Compound & Space group & Case & Functional & Remark & Result & lab value \\
\hline
Fe2P-type ZrO₂ & - & - & PBE & - & D_calc 6.71 g/cc; decomposition energy (negative if stable) 147 meV per atom; E_coh 7.42 eV atom⁻¹ & ZrO2 (P21/c): cohesive energy = 7.59 eV per atom (atomization enthalpy at 298 K, from measured heats, thermochemical cycle); ZrO2 (baddeleyite, P21/c): density = 5.826 g/cm³ \\
zinc blende AlSb & - & +2.25% [111] uniaxial strain & PET-OMat-S (machine-learned potential) & - & mean atomic volume 30.6 A^3/atom & unstrained AlSb (F-43m): volume = 28.86 Å³/atom (diffraction) \\
triclinic O7 Se2 W1 & P1 & - & r2SCAN+rVV10 & - & computed minimum direct band gap 2.70 eV & - \\
monoclinic Hf1 Si2 Ti1 & P2₁/m & Sc-for-Hf substitution (Sc_{Hf}), (001) biaxial strain ε∥ = -0.8% (ordered-cell indexing), 25% Sc & SCAN & - & electronic density of states near the Fermi level (within about 0.4 eV) 0.370 states/eV per atom & - \\
tetragonal Be1 Li1 P1 & P4/nmm & - & PBEsol & without LO-TO splitting & highest Γ-point phonon frequency 625 1/cm & - \\
B2 RuAl & Pm3̄m & +1.5% shear, axes [110] and [001] & PBEsol & - & room-temperature resistivity 6.8 μΩ cm & unstrained RuAl (Pm-3m): resistivity = 14.3 μΩ cm (polycrystal, 300 K, van der Pauw) \\
β-NaN₃ & - & - & PBEsol & - & average high-frequency dielectric constant 2.354; mean long-wavelength refractive index 1.534; signed birefringence (nε − nω) 0.431 & electronic permittivity = 2.2, refractive index = 1.38 (in the basal plane), size of the birefringence = 0.36 (at 589 nm) \\
monoclinic Cs2 Se4 Si1 & C2/m & - & PBE & - & D_calc 3.76 g/cc; decomposition energy (negative if stable) -16 meV per atom; E_coh 3.25 eV atom⁻¹ & - \\
rhombohedral B1 Ga1 P2 & R3m & +1.5% [112̄0] uniaxial strain & PBEsol & doubtful: the gap is so narrow that the bands may be inverted & me* 0.32 m_e & - \\
Sr2RhH2 & I4/mmm & - & r²SCAN & - & electrical resistivity due to phonon scattering at 300 K in the direction of highest conductivity, calculated with r²SCAN 35.11 μΩ cm; ρ_max/ρ_min over crystal directions in r2SCAN 1.3; ρph(77 K) from Ziman's formula with r2SCAN 7.32 μΩ cm; temperature coefficient of the phonon-limited resistivity at 300 K in r2SCAN 0.403 % per K; Drude relaxation time at 300 K (r2SCAN) 13.1 fs; r2SCAN plasma frequency 3.01 eV & - \\
AcICl3 & P-1 & - & HSE06 & - & computed Eg 2.69 eV & - \\
half-Heusler TiPdSn & - & temperature: 300, doping: 20 & a constant relaxation time in r2SCAN with spin-orbit coupling & - & constant-relaxation-time thermoelectric power for 10²⁰ electrons/cm³ at 300 K -210 uV/K; thermopower at 300 K for hole doping of 10²⁰ cm⁻³ within the constant scattering time approximation 246 uV/K & - \\
orthorhombic Al3 As2 In1 P2 & Pmm2 & superlattice with a 2 + 2 repeat & PBEsol & - & me* 0.32 m_e & - \\
orthorhombic F1 H1 O1 Zn1 & Pmn2₁ & - & r2SCAN, for one domain at 0 K & - & abs(d33) 6.9 pC/N & - \\
AgSO3F & C2/m & sheet, 1 layer & PBE+D3(BJ) & - & cleavage energy 0.29 J m⁻² & - \\
tetragonal Ge1 Hg1 Li2 Te4 & I4̄2m & - & HSE06 with spin-orbit coupling & - & Eg (HSE06+SOC) 0.11 eV; E_inv (HSE06, negative for inverted bands) 0.17 eV; topologically nontrivial band gap calculated with HSE06 0.00 eV & - \\